DFT results

With r2SCAN meta-GGA, we obtain for Pd5AuZn4 (P4/mmm) a K0 of 162 GPa.

With r2SCAN meta-GGA, we obtain for the Sc-Co-Ni compound Sc8CoNi2 (C2/m) a volume per atom of 19.4 Å^3/atom.

Calculations on MnNi8Cu2 (C2/m) with HSE06 hybrid DFT yield a net spin moment of 0.94 μB per atom.

With r2SCAN+rVV10, we obtain for the Sr-Rh-Pt compound Sr6RhPt (Amm2) a volume per atom of 37.0 Å^3/atom.

Calculations on Ba2FeN2 (C2/m) with r2SCAN meta-GGA yield a zz component of the Fe electric-field-gradient tensor in its principal axis system of -9.51 ×10²¹ V/m² and an iron electric field gradient (EFG) asymmetry parameter of 0.98.

With r2SCAN meta-GGA, we obtain for the Zr-Ni-Sn compound ZrNi2Sn2 (P4/nmm) an avg. Im ε_inter for λ from 800 to 2500 nm of 31.

With r2SCAN+U, we obtain for FeN2H6PO4 (Pnma) a net spin moment of 0.00 μB per atom.

Calculations on dilute-limit Fe incorporation in alpha-Ta2C with r2SCAN meta-GGA (remark: it replaces Ta; with a chemical potential of -0.64 eV for the replaced atom) yield a heat of solution ΔH_sol from the pure element of 1.79 eV.

With DFT (PBEsol), we obtain for ZnMg4S2Se3 (Imm2) (+1.5% biaxial strain parallel to (001), zero out-of-plane strain) a softest optical mode frequency at q = 0 (negative if unstable) of 51.90 cm⁻¹, a mean clamped-ion dielectric constant of 4.927 and a long-wavelength index of refraction (isotropic average) of 2.220.

With SevenNet-0 (machine-learned potential), we obtain for the Fe-Co-Pt compound FeCo2Pt5 (Cmmm) a K0 of 210 GPa.

Calculations on the Co-Ni compound Co2Ni13 (P-1) with r2SCAN meta-GGA yield a plasma frequency ωp of 6.08 eV, a root-mean-square Fermi velocity of 3.83 ×10⁵ m/s, an electrical resistivity times electron MFP of 7.63 ×10⁻¹⁶ Ω m², a minimum plasma energy ħω_p of 6.01 eV, a maximum plasma energy ħω_p of 6.18 eV and a ρ × λ (best axis) of 7.13 ×10⁻¹⁶ Ω m².

Calculations on tetragonal Na3SbS4 (P-421c) with optB88-vdW yield a volume per atom of 23.2 Å^3/atom. In experiments on it, the volume is 23.39 Å³/atom (diffraction).

Calculations on zincochromite (Cr2ZnO4) with RPBE yield a static k value of 11.7.

With r2SCAN meta-GGA, we obtain for the yttrium nickel silicide YNi8Si3 (C2/c) an Y 4d contribution to N(EF) in states per eV per Y atom of 0.46, a Ni 3d contribution to N(EF) in states per eV per Ni atom of 0.73 and a Si 3p contribution to N(EF) in states per eV per Si atom of 0.37.

With HSE06 hybrid DFT, we obtain for GaIn4P3Sb2 (R3m) (external pressure of 4 GPa) a computed energy band gap of 0.00 eV.

With r2SCAN meta-GGA, we obtain for the gold gallium germanide AuGaGe (F-43m) an Au 5d contribution to N(EF) in states per eV per Au atom of 0.099, a Ga 4s contribution to N(EF) in states per eV per Ga atom of 0.12, a Ga 4p contribution to N(EF) in states per eV per Ga atom of 0.20, a Ge 4s contribution to N(EF) in states per eV per Ge atom of 0.063 and a Ge 4p contribution to N(EF) in states per eV per Ge atom of 0.30.